First-principles data

In experiments on unstrained HgO (Pnma), the band gap is 1.9 eV (powder). At the DD-r2SCANH level, montroydite (HgO) (Pnma, orthorhombic) (-1.6% uniaxial strain along [010]) shows a computed band gap of 2.33 eV.

According to r²SCAN, Cu₂ZnGeS₄ (P-42m, tetragonal) has a formation energy of -0.56 eV per atom.

At the r²SCAN level, Sr₂VWO₆ (P4/mmm, tetragonal) shows a least plasma energy over polarisations of 1.10 eV, a ratio of the second-greatest to the greatest of the three principal plasma energies of 1, a share of sunlight that a flat surface absorbs of 55 %, a transmittance of daylight through a film 10 nm thick of 94 %, a plasmonic quality −ε1/ε2 at 633 nm of 1.23 and a reflectance at 633 nm of 53 %.

At the r2SCAN+U level, Sr₂CoIrO₆ (P-1, triclinic) shows a volume of 12.3 Å³ per atom.

According to r²SCAN, YMoMnSi2 (I-4m2) has a volume of 17.1 Å³ per atom.

According to r²SCAN, Ba₂Ti₄O₉F₂ (C2/m, monoclinic) has a highest phonon frequency of 910 cm-1, a highest longitudinal phonon frequency at gamma of 910 cm-1, a mean phonon frequency of 340 cm-1, a Debye temperature of the mean phonon frequency of 651 K, a widest phonon gap of 13 cm-1 and a zero point energy of 63.2 meV/atom.

According to r²SCAN, a (110)-oriented surface of Sc₂PdAg (Fm-3m, cubic) has a surface energy of 1.23 J/m².

At the HSE06 level, NaGaCr₂O₈ (C2/m, monoclinic) shows an electronic permittivity of 3.38, a refractive index of 1.84, a birefringence of 0.137, a reflectance below the gap of 0.087 and an electronic polarisability of 16.6 Å³ per formula unit.

According to r²SCAN, Fe₂CoB₂ (Immm, orthorhombic) has a shear modulus of 124 GPa, a Young's modulus of 317 GPa, a Poisson ratio of 0.28, a density of 7.36 g/cm³, a hydrostatic bulk modulus of 241 GPa and a universal anisotropy index of 0.79.

At the r²SCAN level, YPd₂Ga₃ (Cmcm, orthorhombic) shows a plasma frequency of 4.09 eV, a rms Fermi velocity of 4.70 ×10⁵ m/s, a resistivity times mean free path of 15.4 ×10⁻¹⁶ Ω m², a lowest plasma frequency of 3.63 eV, a highest plasma frequency of 4.65 eV and a resistivity times mean free path along best axis of 12.5 ×10⁻¹⁶ Ω m².

At the r²SCAN level, AgPtTeO₆ (C2/c, monoclinic) shows a shear modulus of 41.1 GPa, a Young's modulus of 110 GPa, a Poisson ratio of 0.33, a density of 7.73 g/cm³, a hydrostatic bulk modulus of 91.2 GPa and a universal anisotropy index of 2.3.

At the r²SCAN level, SrMg₂Cu₂Ge₂ (R-3m, rhombohedral) shows a plasma energy (a) of 4.0 eV and a plasma energy (c) of 2.8 eV.

According to r²SCAN, Ca2Pd6Ge (C2/m) has a bulk modulus of 113 GPa.

At the LDA level, S substituting for Cl in SrH4O2Cl2 (C2/c) (1 in 8) (remark: doubtful: it includes the strain energy of another functional's geometry) shows a substitution energy of 3.36 eV.

At the r²SCAN level, the (101) surface of Sc8InS4 (I4/m) (3.4 Å film) shows a density of states within about 0.2 eV of the Fermi level of 1.268 states/eV per atom.

According to r2SCAN+rVV10 shifted to the HSE06 gap, Ba₃TiAs₄ (Pnma, orthorhombic) has a computed onset above band gap of 0.12 eV, an onset of direct absorption at 10 per μm of 1.66 eV, a direct absorption at 589 nm of 24 per μm and an efficiency of an ideal solar cell 0.5 μm thick by direct absorption of 29.1 %.